Computed values

Measurements on CrBiO3 (C2/c) find a volume of 11.79 Å³/atom (130 K, diffraction).
Task: estimate the the learned potential PET-OMATPES, at its own relaxed structure and not DFT's result for triclinic CrBiO3 (space group No. 1).
Answer: mean atomic volume of the MLFF-optimized structure 15.22 A^3/atom, ML-potential energy of formation for structures optimised with the same potential -1.664 eV/atom and energy relative to competing phases from a machine-learning potential at its own optimized geometries 226 meV per atom

Task: estimate the the learned potential PET-MAD, at its own relaxed structure and not DFT's result for orthorhombic PaKOF4 (space group No. 65).
Answer: mean atomic volume of the MLFF-optimized structure 22.24 A^3/atom, ML-potential energy of formation for structures optimised with the same potential -3.780 eV/atom and energy relative to competing phases from a machine-learning potential at its own optimized geometries 75 meV per atom

Q: What does the learned potential PET-MAD, at its own relaxed structure and not DFT's give for tetragonal AuMoZr2 (space group No. 123)?
A: The mean atomic volume of the MLFF-optimized structure is 19.32 A^3/atom, the ML-potential energy of formation for structures optimised with the same potential is -0.403 eV/atom and the energy relative to competing phases from a machine-learning potential at its own optimized geometries is -24 meV per atom.

Task: estimate the the learned potential PET-MAD, at its own relaxed structure and not DFT's result for rhombohedral SnRh2Li2 (space group No. 166).
Answer: mean atomic volume of the MLFF-optimized structure 14.58 A^3/atom, ML-potential energy of formation for structures optimised with the same potential -0.375 eV/atom and energy relative to competing phases from a machine-learning potential at its own optimized geometries 107 meV per atom